Crystal & Symmetry & experimental value & Functional & Result \\
\hline
tetragonal WPt$_4$Cu$_3$ & I4/mmm & - & DFT-r2SCAN & hull distance 40 meV per atom; E$_{coh}$ 5.50 eV per atom; DOS at E$_F$ 0.39 per eV per atom; bare Sommerfeld coefficient 7.36 mJ/(mol K²); theoretical density 17.11 g/cm3; DFT+SOC formation energy -0.189 eV per atom \\
rhombohedral Nd$_2$Zn$_{17}$ & R$\bar{3}$m & - & DFT-r2SCAN & hull distance 0.0 meV per atom; DOS at E$_F$ 0.20 per eV per atom; bare Sommerfeld coefficient 9.1 mJ/(mol K²); theoretical density 7.71 g/cm3 \\
orthorhombic Ba$_2$AlSi & Amm2 & - & DFT-r2SCAN & hull distance 34 meV per atom; E$_{coh}$ 3.48 eV per atom; DOS at E$_F$ 0.36 per eV per atom; bare Sommerfeld coefficient 3.36 mJ/(mol K²); theoretical density 3.94 g/cm3 \\
Ca2GaN & Cmcm & - & DFT-r2SCAN & hull distance 56 meV per atom; E$_{coh}$ 3.72 eV per atom; DOS at E$_F$ 0.31 per eV per atom; bare Sommerfeld coefficient 2.88 mJ/(mol K²); theoretical density 3.35 g/cm3 \\
TaPd8Au2 & C2/m & - & DFT-r2SCAN & hull distance 0.0 meV per atom; E$_{coh}$ 4.62 eV per atom; DOS at E$_F$ 0.31 per eV per atom; bare Sommerfeld coefficient 8.1 mJ/(mol K²); theoretical density 13.9 g/cm3; DFT+SOC formation energy -0.296 eV per atom \\
Rb2CePaSe4 & P2/m & - & r2SCAN+rVV10 & hull distance 25 meV per atom; E$_{coh}$ 4.73 eV per atom; DOS at E$_F$ 0.39 per eV per atom; bare Sommerfeld coefficient 7.36 mJ/(mol K²); theoretical density 5.54 g/cm3; DFT+SOC formation energy -1.761 eV per atom \\
orthorhombic Mn$_4$Pd$_5$In & Pmmm & - & DFT-r2SCAN & hull distance 16 meV per atom; E$_{coh}$ 4.12 eV per atom; DOS at E$_F$ 0.21 per eV per atom; bare Sommerfeld coefficient 5.1 mJ/(mol K²); theoretical density 9.41 g/cm3 \\
monoclinic Sr$_3$RuC$_4$ & C2/m & - & DFT-r2SCAN & hull distance 47 meV per atom; E$_{coh}$ 5.36 eV per atom; DOS at E$_F$ 0.12 per eV per atom; bare Sommerfeld coefficient 2.32 mJ/(mol K²); theoretical density 4.59 g/cm3 \\
hexagonal Na$_3$Pd$_3$In$_2$ & P$\bar{6}$2m & - & DFT-r2SCAN & hull distance 28 meV per atom; E$_{coh}$ 2.91 eV per atom; DOS at E$_F$ 0.39 per eV per atom; bare Sommerfeld coefficient 7.44 mJ/(mol K²); theoretical density 6.49 g/cm3 \\
Sc5MgPt4 & P4/mmm & - & DFT-r2SCAN & hull distance 66 meV per atom; E$_{coh}$ 5.52 eV per atom; DOS at E$_F$ 0.56 per eV per atom; bare Sommerfeld coefficient 13.1 mJ/(mol K²); theoretical density 9.20 g/cm3; DFT+SOC formation energy -1.045 eV per atom \\
1T-palladium ditelluride (PdTe2) & - & Sommerfeld coefficient = 6 mJ/(mol K²) (from 0.4 to 3 K, from the normal state's heat capacity, on a single crystal), density = 8.3 g/cm³ (Cd(OH)2 (C6) type, single crystal, X-ray density), formation enthalpy = -75.75 kJ/mol (298.15 K, solution calorimetry) & r2SCAN+rVV10 & hull distance 0.0 meV per atom; E$_{coh}$ 3.50 eV per atom; DOS at E$_F$ 0.47 per eV per atom; bare Sommerfeld coefficient 3.33 mJ/(mol K²); theoretical density 8.18 g/cm3; DFT+SOC formation energy -0.344 eV per atom \\
Mg3Ga2Al3 & P63/mmc & - & DFT-r2SCAN & hull distance 81 meV per atom; E$_{coh}$ 2.72 eV per atom; DOS at E$_F$ 0.23 per eV per atom; bare Sommerfeld coefficient 4.40 mJ/(mol K²); theoretical density 3.16 g/cm3 \\
orthorhombic CaCo$_5$Zn$_7$ & Imm2 & - & DFT-r2SCAN & hull distance 41 meV per atom; E$_{coh}$ 2.87 eV per atom; DOS at E$_F$ 0.27 per eV per atom; bare Sommerfeld coefficient 8.5 mJ/(mol K²); theoretical density 7.31 g/cm3 \\
Li3Fe2Cl8 & C2/m & - & r2SCAN+U & hull distance 58 meV per atom; DOS at E$_F$ 0.51 per eV per atom; bare Sommerfeld coefficient 15.6 mJ/(mol K²); theoretical density 2.47 g/cm3 \\
rhombohedral FeRh (iron rhodium) & R$\bar{3}$m & - & DFT-r2SCAN & hull distance 154 meV per atom; E$_{coh}$ 5.13 eV per atom; DOS at E$_F$ 0.80 per eV per atom; bare Sommerfeld coefficient 3.76 mJ/(mol K²); theoretical density 10.08 g/cm3 \\
rhombohedral Ca$_4$InSn$_2$ & R$\bar{3}$m & - & DFT-r2SCAN & hull distance 91 meV per atom; E$_{coh}$ 3.10 eV per atom; DOS at E$_F$ 0.47 per eV per atom; bare Sommerfeld coefficient 7.84 mJ/(mol K²); theoretical density 3.88 g/cm3; DFT+SOC formation energy -0.638 eV per atom \\